DFT results

Within PBEsol, PbTiF6 (Fm-3m) (-3% uniaxial strain along [001]) is found to have a lowest ω_opt(Γ) (< 0 if imaginary) of -65.75 cm-1, an ε∞ (isotropic average) of 2.550, a directionally averaged long-wavelength refractive index of 1.597 and a double refraction (ne − no) of 0.000.

Within r²SCAN+rVV10, NaAg2OsBr8 (sodium silver osmium bromide) (#10) is found to have a Vzz(Na) of -0.58 ×10²¹ V/m², a quadrupole asymmetry parameter for sodium of 0.97, a magnitude of the Na quadrupole coupling constant of 1.45 MHz and a frequency of the uppermost Na NQR line of 0.831 MHz.

Within r²SCAN+U, Cs2GaNpBr6 (cesium gallium neptunium bromide) (#12) is found to have a convex hull distance ΔE_hull of 56 meV atom⁻¹ and a volumetric mass density of 4.35 g/cc.

MnZnGeO4 (#62) (at 300 kelvin) was studied in r²SCAN+U, where its phonon frequency at which cumulative κ_lat reaches 50% of the total equals 56 cm-1 and its phonon frequency at which cumulative κ_lat reaches 90% of the total equals 156 cm-1.

In experiments on FeNi2 (alloy, Fm-3m), the saturation moment per atom is 1.444 μB (2 K, SQUID). Within r2SCAN, FeNi2 intermetallic (#71) is found to have a saturation magnetic polarisation Js of 1.50 T and a spin polarisation at the Fermi level of -55 %.

Within r2SCAN, Pd3Se (Immm) is found to have a Pd 4d partial density of states at the Fermi level per eV per Pd atom of 0.65 and a Se 4p partial density of states at the Fermi level per eV per Se atom of 0.68.

Ni34Ti3O40 (nickel titanium oxide) (#139) was studied in r²SCAN+U, where its net spin moment equals 0.00 Bohr magnetons per atom.

SrCa2CoF8 (strontium calcium cobalt fluoride) (#10) was studied in HSE06, where its calculated smallest valence-to-conduction band separation at the same k-point equals 5.87 eV.

C10H10Br2Cu2N2 (#2) was studied in r²SCAN+rVV10, where its elastic constant C24 equals -4.6 GPa, its elastic constant C25 equals -0.9 GPa, its elastic constant C26 equals -3.4 GPa, its elastic constant C34 equals -12.4 GPa, its elastic constant C35 equals -2.9 GPa and its elastic constant C36 equals 4.5 GPa.

Within r2SCAN, MnRh4Zn3 intermetallic (#47) is found to have a density of states at the Fermi level of 0.55 per eV per atom.

Within r2SCAN, Ag5AsO4F2 (#38) is found to have a mean Bader charge on silver atoms of 0.70 e, a mean Bader charge on arsenic atoms of 2.78 e, a mean Bader charge on oxygen atoms of -1.19 e and a mean Bader charge on fluorine atoms of -0.75 e.

Experimentally, PbZrO3 (Pbam) has an electronic permittivity of 4.8 and a refractive index of 2.2 (at 589 nm, greatest principal value). Within r2SCAN, PbZrO3 (lead zirconium oxide) (#74) (remark: has imaginary modes) is found to have an electronic contribution to the dielectric constant of 5.92, a refractive index (RI) of 2.43, a birefringence magnitude of 0.019, a reflectivity below the band gap of 0.174, an optical polarizability of 10.5 Å³ per formula unit and a frequency of the highest polar LO mode of 646 cm-1.

Within r2SCAN, BaPt4P6 (barium platinum phosphide) (#15) is found to have a calculated Eg of 0.71 eV.

BaCaZr8P12O48 (#2) was studied in r2SCAN, where its mean Bader charge on barium atoms equals 1.71 e, its mean Bader charge on calcium atoms equals 1.72 e, its mean Bader charge on zirconium atoms equals 2.82 e, its mean Bader charge on phosphorus atoms equals 3.91 e and its mean Bader charge on oxygen atoms equals -1.52 e.

Cu4SnSb (copper tin antimonide) (#123) (keeping the Ag4SnSb lattice) was studied in HISS+SOC, where its calculated Eg equals 0.00 eV.

CsIrTe2 (cesium iridium telluride) (#194) was studied in LDA, where its lowest ω_opt(Γ) (< 0 if imaginary) equals 28.21 cm-1.

BiTa7O19 (P-6c2) was studied in r2SCAN, where its Vzz(Bi) equals 7.95 ×10²¹ V/m², its quadrupole asymmetry parameter for bismuth equals 0.00, its magnitude of the Bi quadrupole coupling constant equals 81.2 MHz and its frequency of the uppermost Bi NQR line equals 13.5 MHz.

ZnCu2GeS3Te (#8) was studied in N12, where its lowest ω_opt(Γ) (< 0 if imaginary) equals 72.69 cm-1.

Within r²SCAN+rVV10, a (1 0 3)-oriented surface of Sr2Sb (strontium antimonide) (#139) (top layer a half layer of Sr, then Sr and Sb) is found to have an out-of-plane displacement of outer strontium atoms (positive away from the slab centre) of 0.54 Å.

Sr2Sc2O5 (strontium scandium oxide) (#123) (-3% axial strain along [100] at fixed cross-section) was studied in HSE06, where its average nearest-neighbor distance ⟨dNN⟩ equals 2.157 Å, its d_min(Sc–first shell) equals 1.959 Å and its longest Sc bond length in the first coordination shell equals 2.053 Å.

Within r²SCAN+rVV10, K3CeCu2Cl9 (potassium cerium copper chloride) (#12) is found to have a potassium 3p occupation number per atom of 6.0, a barycentre of the filled part of the K 3p band referenced to the Fermi energy of -13.76 eV, a cerium 5d occupation number per atom of 1.8, a cerium 4f occupation number per atom of 1.4 and a copper 3d occupation number per atom of 9.6.

Within r²SCAN+rVV10, ZnSi2Bi2 (#1) is found to have an E_form of 0.07 eV/atom.

Y2ZnSb (Amm2) was studied in r²SCAN+rVV10, where its magnitude of the Sb quadrupole coupling constant equals 103 MHz and its frequency of the uppermost Sb NQR line equals 29.9 MHz.

Within PBEsol+DMFT at 600 K with a fixed double counting, VPd2 intermetallic (#15) (double counting: fixed, bands: pbesol, kelvin: 600) is found to have a DMFT magnetic-ion character of the band-edge states (lesser of the two edge values, 0 if there is no gap or a broad band defines it) of 0.00 %.